According to HISS, RhO2F6 (P-1) (at 4 GPa) has a highest spin magnetic moment among all atomic sites of 1.287 μB. In the lab, TlBr (Pm-3m) shows a longitudinal speed of sound of 2.142 km/s (CsCl type, single crystal, 298 K, Hill average of single-crystal constants, ultrasonic pulse), a transverse speed of sound of 1.096 km/s (CsCl type, single crystal, 298 K, Hill average of single-crystal constants, ultrasonic pulse) and a Debye temperature of 114.5 K (CsCl type, single crystal, 300 K, from elastic constants, Hill average of single-crystal constants, ultrasonic pulse). At the revPBE level, B2 TlBr shows a longitudinal wave velocity v_l of 1.78 km/s, a shear wave velocity of 0.846 km/s and a T_D of 79.7 K. At the r2SCAN+rVV10 level, LaAlSe3 (C2/m) shows a main component V_zz of the EFG tensor at La of 7.46 ×10²¹ V/m², an electric field gradient asymmetry η at the lanthanum nucleus of 0.48, an unsigned quadrupole coupling constant (QCC) of La of 37.1 MHz, a highest La NQR frequency of 7.77 MHz, a main component V_zz of the EFG tensor at Al of 1.82 ×10²¹ V/m² and an electric field gradient asymmetry η at the aluminum nucleus of 0.85. According to hybrid DFT (HSE06), Cd2Fe(PO4)2 (P-1) has a largest unsigned sphere-projected magnetic moment among iron sites of 3.44 μB. According to r2SCAN with HSE06 band edges, Ca vacancy in Ca2TiSnSi2O10 (P-1) has an emission bandwidth at 300 K for electron capture by a center of charge -1 of 0.81 eV. At the r2SCAN+rVV10 level, Cs3Ca2Cl6 (I4/mmm) shows a ⟨V_Bader⟩(Cs) of 39.0 Å^3, a ⟨V_Bader⟩(Ca) of 21.8 Å^3 and a ⟨V_Bader⟩(Cl) of 35.1 Å^3. At the DFT (r2SCAN) level, Ta3VCr7Al (P3m1) shows a main component V_zz of the EFG tensor at V of -4.03 ×10²¹ V/m², an electric field gradient asymmetry η at the vanadium nucleus of 0.00, an unsigned quadrupole coupling constant (QCC) of V of 5.06 MHz, a highest V NQR frequency of 1.09 MHz, a main component V_zz of the EFG tensor at Al of 0.24 ×10²¹ V/m² and an electric field gradient asymmetry η at the aluminum nucleus of 0.00. At the DFT (r2SCAN) level, MgTe6O13 (R-3) shows a root-mean-square displacement of Mg along one axis at 298 K of 0.088 Å, a root-mean-square displacement of Te along one axis at 298 K of 0.088 Å and a root-mean-square displacement of O along one axis at 298 K of 0.105 Å. At the HSE06 with r2SCAN's spin-orbit shift level, MoS2 on phosphorene shows a computed energy gap of the bottom layer of 1.55 eV and a computed energy gap of the top layer of 2.07 eV. At the DFT (LDA) level, YZrO2 (P4/mmm) shows a computed electronic band gap of 0.00 eV. At the r2SCAN+rVV10 level, monoclinic Y2SiO5(10-1)/tetragonal SnO2(110) shows a work of separation per unit area of 1.41 J m-2, a shortest film–substrate distance of 2.02 Å and an interfacial dipole of -0.914 eV. At the DFT (r2SCAN) level, BaIr3Zn2 (P6/mmm) shows an unsigned quadrupole coupling constant (QCC) of Zn of 28.3 MHz and a highest Zn NQR frequency of 8.49 MHz. According to r2SCAN+rVV10, F-43m LiAlSi(110) on Pm-3m BaSnO3(110) has a work of separation per unit area of 2.03 J m-2, a shortest film–substrate distance of 1.82 Å and an interfacial dipole of -0.413 eV. According to PET-OMat-S (machine-learned potential), HfIrCu4 (F-43m) has a softest optical mode frequency at q = 0 (negative if unstable) of 101.3 1/cm. According to DFT (r2SCAN), CaCu2F11 (I4/mcm) has a m_h* (ab plane) of 2.5 m_0 and a hole effective mass along the c axis of 38 m_0. According to hybrid DFT (HSE06), a Rh-for-Ti substitution (Rh_Ti) in a-Ti0.3333O0.6667 (remark: this method missed its lab check; a learned potential made the glass) has a standard deviation of the site distribution of vertical levels for the +1 to 0 transition, referenced to the valence band top of 0.37 eV, a standard deviation of the site distribution of vertical levels for the 0 to +1 transition, referenced to the valence band top of 0.12 eV, a standard deviation of the site distribution of vertical levels for the 0 to -1 transition, referenced to the valence band top of 0.24 eV, a standard deviation of the site distribution of vertical levels for the -1 to 0 transition, referenced to the valence band top of 0.17 eV, a standard deviation of the site distribution of vertical levels for the -2 to -1 transition, referenced to the valence band top of 0.21 eV and a standard deviation of the site distribution of vertical levels for the -3 to -2 transition, referenced to the valence band top of 0.57 eV. At the r2SCAN+U level, Fe4OF7 (Cm) shows a depth of the opposite-spin VBM below the overall VBM of 0.41 eV and a CBM offset between the two spin channels of 1.80 eV. At the r2SCAN on a learned potential's paths level, Cs diffusion via vacancies in CsBF4 (Pnma) (ion charge: 1, path: the easiest) shows a diffusion barrier of 0.50 eV. At the r2SCAN+D3(BJ) level, SnGe5P6 (Cm) shows a softest optical mode frequency at q = 0 (negative if unstable) of 70.71 1/cm. At the DFT (r2SCAN) level, CsYbP2O7 (P21/c) shows a relative change in magnetic moment per unit volumetric strain, (dM/M)/(dV/V) of 0.01 and an incompressibility K of 43.2 GPa. Experimentally, BiMgVO5 (P21/c) has a density of 5.455 g/cm³ (powder, calculated from X-ray cell, X-ray diffraction). At the DFT (r2SCAN) level, BiMgVO5 (P21/c) shows a convex hull distance ΔE_hull of 0.0 meV/atom, a cohesion energy of 5.22 eV/atom, a mass per unit volume of 5.44 g/cm^3 and a DFT+SOC formation energy of -2.306 eV/atom. According to HSE06 with spin–orbit coupling, electron transport in AgBiTe2 (R-3m) has a peak τ-scaled power factor σS²/τ at 300 K of 21 ×10¹⁰ W/(m K² s), a peak τ-scaled power factor σS²/τ at 600 K of 66 ×10¹⁰ W/(m K² s) and a peak τ-scaled power factor σS²/τ at 900 K of 120 ×10¹⁰ W/(m K² s). At the r2SCAN+rVV10 shifted to the HSE06 gap level, Cs3Pr2ErTe6 (C2/m) shows a RI (long-wavelength limit) of 2.47, an ε_∞ of 6.12, a refractive index at a wavelength of 589 nm of 2.79, a static electronic birefringence of 0.129, a Δn at 589 nm of 0.253 and a photon energy at which the direct absorption coefficient reaches 1 μm⁻¹ of 2.63 eV. As measured, Cu3Pt (Pm-3m) has a formation enthalpy of -43.2 kJ/mol. According to DFT (PBEsol), Cu3Pt (I4/mmm) has an E_form of -0.11 eV/atom. According to r2SCAN+U, AgCuScF6 (C2/c) has a main component V_zz of the EFG tensor at Sc of 2.50 ×10²¹ V/m², an electric field gradient asymmetry η at the scandium nucleus of 0.06, an unsigned quadrupole coupling constant (QCC) of Sc of 13.3 MHz and a highest Sc NQR frequency of 2.85 MHz. According to r2SCAN and r2SCAN+rVV10, Zn3In2Te6 (R3) has an ordinary refractive index of 2.903 and a refractive index for polarisation parallel to the c-axis of 2.884. According to DFT (r2SCAN), Sc4BiP2 (Cmcm) has a nearest-neighbour Sc–P distance of 2.56 Å and a nearest-neighbour Sc–Bi distance of 2.97 Å. According to DFT (r2SCAN), epsilon-Fe5Al8 has a ⟨q_Bader⟩(Fe) of -1.45 e and a ⟨q_Bader⟩(Al) of 0.91 e. According to r2SCAN+rVV10 with HSE06 band edges, orthorhombic Ca3GeO(001)/β-Mg2Si(110) has a valence band offset ΔE_v (positive if lower in the substrate) of 0.887 eV and a conduction band offset ΔE_c (positive if lower in the substrate) of 0.959 eV. According to r2SCAN+rVV10, NbPTe3Se (P1) (remark: the magnetic order is undecided) has a maximum local moment m_max of 0.44 μB, a spontaneous magnetization of 0.05 T, a magnitude of the spin polarisation P at the Fermi energy of 16 % and an energy of the lowest non-ferromagnetic order relative to the ferromagnetic state of 0.0 meV per magnetic atom. According to DFT (r2SCAN), BaCaV2O7 (Pnma) has an unsigned quadrupole coupling constant (QCC) of Ca of 4.14 MHz and a highest Ca NQR frequency of 0.862 MHz. At the DFT (r2SCAN) level, a-In0.52Sn0.32W0.16O1.9 (remark: a learned potential made the glass) shows a total dielectric constant (electronic + ionic) of 16.136.